By experiment, one obtains for MgCr2O4 (cubic spinel, Fd-3m, Z = 8, 300 K, synchrotron X-ray powder diffraction) a unit cell volume of 579 Å³. Measurements on UAl3 (AuCu3 type, Pm-3m, Z = 1, 573 K) yield a unit cell volume of 78.71 Å³. Measurements on FeSiO3 (Pbca, Z = 16, 297 K, diffraction) yield a unit cell volume of 875.6 Å³. Measurements on WC (γ, cubic B1, Fm-3m, 8 atoms per cell) yield a unit cell volume of 77.64 Å³. By experiment, one obtains for ThSi2 (α, ThSi2 type, I41/amd, Z = 4) a unit cell volume of 244.2 Å³. By experiment, one obtains for BaNa2Al4Si4O16 (Iba2, Z = 4, diffraction) a unit cell volume of 1422 Å³. Measurements on YbAu2Si2 (ThCr2Si2 type, I4/mmm, 10 atoms per cell, X-ray powder diffraction) yield a unit cell volume of 184.7 Å³. By experiment, one obtains for Ca5Si2N6 (C2/m, Z = 4, 293 K, diffraction) a unit cell volume of 745.7 Å³. Measurements on Mn2Ti4O (Fe3W3C type (eta-carbide), Fd-3m, Z = 16) yield a unit cell volume of 1435 Å³. By experiment, one obtains for SnSe (orthorhombic GeSe-type, Pnma, 8 atoms per cell, Pnma setting, powder diffraction) a unit cell volume of 212.6 Å³. Measurements on AlCuBr4 (P-42c, 12 atoms per cell, 293 K, diffraction) yield a unit cell volume of 348.4 Å³. By experiment, one obtains for C9H10ClFO2S (P-1, 48 atoms per cell, 298 K, diffraction) a unit cell volume of 522.3 Å³. Measurements on BaDy2NiO5 (Immm, 18 atoms per cell, diffraction) yield a unit cell volume of 247.4 Å³. By experiment, one obtains for NpFe2 (Laves phase, Fd-3m, 24 atoms per cell, polycrystal) a unit cell volume of 364.6 Å³. By experiment, one obtains for YAgSb2 (P4/nmm, Z = 2, polycrystal, quoted from Sologub et al.) a unit cell volume of 191.6 Å³. Measurements on AgCl (chlorargyrite, Fm-3m, Z = 4) yield a unit cell volume of 171.3 Å³.